DFT results

crystal & space group & system & method & remark & result & experimental value \\
\hline
CuKTe3U & No. 63 & - & GGA-PBEsol & - & net magnetic moment μ 0.3 μ_B/atom & - \\
SrCaMnGaO5 & C2 & - & r2SCAN+U & - & C11 204 GPa; C12 90.0 GPa; C13 102 GPa; C22 231 GPa; C23 76.1 GPa; C33 217 GPa & - \\
CrVO4-type aluminium orthophosphate & - & - & GGA-PBEsol & - & V/N 10 Å³ per atom & AlPO4 (P3121): volume = 12.86 Å³/atom (diffraction) \\
YBiSe3 & P21/m & Mg on Y's site & HSE & - & (0/-1) thermodynamic transition level above the valence band edge 0.01 eV; (0/-1) thermodynamic transition level below the conduction band edge 1.90 eV & - \\
calcium dihydride & No. 225 & - & LDA & - & V/N 12 Å³ per atom & CaH2 (Pnma): volume = 12.25 Å³/atom (150 K, diffraction) \\
Ca4O6Pt & No. 167 & at 600 K & r²SCAN & - & phonon thermal conductivity along the a axis 1.9 W/m·K; lattice thermal conductivity along [010] 1.9 W/m·K; κ_L along c 2.8 W/m·K & - \\
Rh7Zr & No. 225 & - & r²SCAN & metallic, and in good metals electrons carry most of the heat & K/μ 1.85; longitudinal sound velocity 6.10 km s⁻¹; transverse speed of sound 3.42 km s⁻¹; average sound speed v_avg 3.80 km s⁻¹; θ_Debye 465 K; minimum lattice contribution to the thermal conductivity 1.2 W/m·K & - \\
tricalcium dinitride(11-20) slab & No. 164 & 7.7 Å film & HSEsol & - & E_vac − E_CBM 1.9 eV & - \\
MoO6Sr4 & No. 15 & - & r2SCAN+U & - & K/μ 2.08; longitudinal sound velocity 5.57 km s⁻¹; transverse speed of sound 3.01 km s⁻¹; average sound speed v_avg 3.36 km s⁻¹; θ_Debye 404 K; minimum lattice contribution to the thermal conductivity 1.1 W/m·K & - \\
GeMgNa2O4 & No. 7 & - & r²SCAN & - & E_above_hull 0.0 meV/atom; cohesive energy 4.60 eV per atom; density ρ 3.22 g/cm^3 & - \\
N8Sc7Y & No. 166 & - & GGA-PBEsol & - & V/N 12 Å³ per atom & - \\
MoW2S4Se2 & P-3m1 & - & r2SCAN+rVV10 & - & a-axis lattice constant 3.253 Å; unit-cell parameter c 18.57 Å; density ρ 7.315 g/cm^3; mean nearest-neighbor separation 2.447 Å & - \\
Nb3Pt2V3 & No. 155 & - & MACE-MPA-0 (machine-learned potential) & - & ΔE_f -0.4 eV per atom & - \\
Hg4MgS5(001) slab & No. 119 & - & r²SCAN & - & γ_surf 0.2 J/m² & - \\
AuMg4Sn & No. 166 & - & r²SCAN & - & ΔE_f -0.3 eV per atom & - \\
beta-magnesium molybdate & - & oxygen interstitial (O_i) & r2SCAN with HSE06 band edges & further charges may be stable & (+2/+1) thermodynamic transition level above the valence band edge 0.36 eV; (+2/+1) thermodynamic transition level below the conduction band edge 4.84 eV; (+1/0) thermodynamic transition level above the valence band edge 1.67 eV; (+1/0) thermodynamic transition level below the conduction band edge 3.53 eV; (0/-2) thermodynamic transition level above the valence band edge 3.04 eV; (0/-2) thermodynamic transition level below the conduction band edge 2.16 eV & - \\